DFT results

| crystal | symmetry | system | experiment | functional | remark | result |
|---|---|---|---|---|---|---|
| orthorhombic yttrium oxytungstate (Y₂WO₆) | P2₁2₁2₁, No. 19 | W_Y center, site at 0.02 0.1 0.47, multiplicity 4, Wyckoff letter a | - | r2SCAN with HSE06 band edges | - | unpaired-electron count n_unp at a net charge of +3 0.00; unpaired-electron count n_unp at a net charge of +2 1; unpaired-electron count n_unp at a net charge of +1 0.00; unpaired-electron count n_unp at a net charge of 0 1; unpaired-electron count n_unp at a net charge of -2 1 |
| Fr3ScO3 | C2/m | - | - | r2SCAN+rVV10 | - | formation enthalpy -2.17 eV atom⁻¹ |
| magnetite (Fe3O4) | Fd-3m | - | volume 10.56 Å³/atom (diffraction) | PBE+D3 | D3 may have made this false | mean atomic volume 10.3 Å³/atom |
| orthorhombic CsNbBAsO₆ | Pna2₁, No. 33 | - | - | r2SCAN | - | shear modulus G 29 GPa; Young's modulus of elasticity 72 GPa |
| orthorhombic CaAuInAl | Amm2, No. 38 | - | - | r2SCAN | - | real permittivity ε′ at 633 nm -0.86; imaginary part of the dielectric function at 633 nm 24 |
| monoclinic ordered La₃GeTe₀.₅Se₁.₅ | C2/m, No. 12 | - | - | r2SCAN+rVV10 | - | real permittivity ε′ at 633 nm 4.7; imaginary part of the dielectric function at 633 nm 7.3 |
| amorphous La₀.₅₉Hf₀.₂₉Al₀.₁₂Ox | - | - | - | r2SCAN+rVV10 | a learned potential made the glass | density d 6.83 g cm⁻³ |
| monoclinic BaZn₂(PO₄)₂ | P2₁/c, No. 14 | - | - | r2SCAN | - | max. polar LO freq. 1151 cm⁻¹ |
| tetragonal Ti₂Ga₃ | P4/m, No. 83 | - | - | r2SCAN | without LO-TO splitting | highest Γ-point phonon frequency 284 cm⁻¹ |
| triclinic Ba₃AlN₃ | P-1, No. 2 | - | - | HSE06 | - | mean atomic volume 20.2 Å³/atom |
| inverse spinel nickel manganite | Imma, No. 74 | - | - | r2SCAN+U and HSE06 | - | max. polar LO freq. 680 cm⁻¹ |
| orthorhombic La₂Pd₅Ga₄ | Fmmm, No. 69 | - | - | r2SCAN | - | first-neighbor distance r(Pd–Ga) 2.49 Å; first-neighbor distance r(La–Ga) 3.24 Å |
| trigonal PrIrBr | P-3m1, No. 164 | - | - | r2SCAN+rVV10 | - | mean atomic volume 28.3 Å³/atom |
| ThSe | Fm-3m | - | superconducting temperature 1.72 K | PBEsol + spin-orbit coupling | - | Eliashberg coupling constant λ 0.34; proportion of the total e-ph coupling strength λ carried by the three lowest-lying branches 88 %; superconducting critical temperature T_c 0.00 K; anisotropic superconducting transition temperature 0.00 K; Sommerfeld constant γ including the electron-phonon factor (1 + λ) 4.5 mJ/(K² mol of formula units); sum of the spin-up and spin-down DOS at the Fermi energy 0.71 per eV per atom |
| SrAg2SnSi | I4mm | - | - | r2SCAN | - | absorptive part of the interband relative permittivity at 0.5 eV 27; absorptive part of the interband relative permittivity at 0.75 eV 20; absorptive part of the interband relative permittivity at 1 eV 14; absorptive part of the interband relative permittivity at 1.25 eV 11; absorptive part of the interband relative permittivity at 1.5 eV 8.8; absorptive part of the interband relative permittivity at 2 eV 8.9 |
| tetragonal Hf₂FeIr₂CuGa₂ | P-4m2, No. 115 | - | - | r2SCAN | - | incompressibility 180 GPa |
| cubic BaSr₃Pd | Pm-3m, No. 221 | - | - | PBEsol | - | lowest Γ-point phonon frequency excluding acoustic modes (imaginary reported as negative) 41.35 cm⁻¹; λ 0.148; electronic MFP λ_e (T = 300 K) 11.62 nm |
| trigonal Y₁₀Si₆B | P-31m, No. 162 | - | - | r2SCAN | - | avg. Bader vol. (Y) 17.2 Å3; avg. Bader vol. (Si) 34.8 Å3; avg. Bader vol. (B) 23.9 Å3 |
| orthorhombic magnesium tellurite molybdate (MgMoTeO₆) | P2₁2₁2, No. 18 | (0 0 1)-oriented surface, top layer 2 O, then Mo, from the bulk band edges | - | r2SCAN+rVV10 | - | surface IP 8.19 eV |
| DAG (Dy₃Al₅O₁₂) | - | - | - | HSE06+D3 | - | formation enthalpy -3.51 eV atom⁻¹ |
| tetragonal Sc₄Pt₅In | P4/mmm, No. 123 | - | - | r2SCAN | - | energy width ΔE of the hyperbolic window 0.00 eV; average interband ε₂ between 800 and 2500 nm 22 |
| monoclinic GdMo₅O₈ | P2₁/c, No. 14 | - | - | HSE06 | - | theoretical energy gap 1.50 eV |
| tetragonal HfTiMoNi | P4mm, No. 99 | - | - | PBEsol | - | incompressibility 169 GPa |
| cubic Zr₃Al | Pm-3m, No. 221 | - | - | r2SCAN | - | one-dimensional rms displacement of Zr atoms at 0 K 0.038 Å; one-dimensional rms displacement of Al atoms at 0 K 0.052 Å |
| CaLaPt4In2 | P-6m2 | - | - | r2SCAN | - | La 5d electron count per atom (filled states) 2.1; La 5d-band center vs. E_F (occupied states) -2.83 eV; La 4f electron count per atom (filled states) 0.2; La 4f-band center vs. E_F (occupied states) -2.39 eV; Pt 5d electron count per atom (filled states) 9.1; Pt 5d-band center vs. E_F (occupied states) -2.98 eV |
| monoclinic KCr₅Se₈ | C2/m, No. 12 | - | - | r2SCAN | - | energy above the hull (EAH) 0.0 meV/atom; atomisation energy per atom 3.70 eV atom⁻¹; ρ_calc 5.05 g cm⁻³ |
| triclinic CrSiF₆ | P-1, No. 2 | - | - | r2SCAN + spin-orbit coupling | - | magnetocrystalline anisotropy energy per unit volume 0.77 MJ/m³; magnetic anisotropy energy (MAE) 0.45 meV per magnetic atom; magnetic anisotropy field H_K 3.9 T; dimensionless magnetic hardness (κ) 1.98; theoretical maximum energy product 49 kJ/m³; net spin magnetization 0.50 T |
| Sc4Ta2Ga3C3 | C2/c | - | - | r2SCAN | - | Fermi-level density of states g(E_F) in the presence of SOC 0.35 per eV per atom |
| BaLa2Ga6 | P6/mmm | - | - | r2SCAN | - | V_zz at the Ba nucleus 0.52 ×10²¹ V/m²; EFG asymmetry parameter η at the Ba site 0.00; modulus of the barium nuclear quadrupole coupling e²Qq/h 2.98 MHz; highest nuclear quadrupole resonance frequency of barium 1.49 MHz; V_zz at the La nucleus 2.29 ×10²¹ V/m²; EFG asymmetry parameter η at the La site 0.00 |
| m-zirconium(IV) oxide | - | (Al_Zr + La_Zr) complex | - | HSE06 | - | binding energy of the complex for (Al_Zr-La_Zr)²⁻ formed from Al_Zr⁻ + La_Zr⁻ (positive = bound) 0.39 eV |
| orthorhombic CuFeO(AsO₄) | Pnma, No. 62 | - | - | r2SCAN+U | - | formation enthalpy -1.37 eV atom⁻¹ |
| amorphous Ba₀.₃Si₀.₃Zr₀.₂₂La₀.₁₈Ox | - | - | - | r2SCAN+rVV10 | a learned potential made the glass | volumetric mass density 4.837 g cm⁻³; Young's modulus of elasticity 66.544 GPa; mean number of nearest neighbours around a cation 5.991; avg. bond length 2.352 Å; E_form -3.412 eV atom⁻¹ |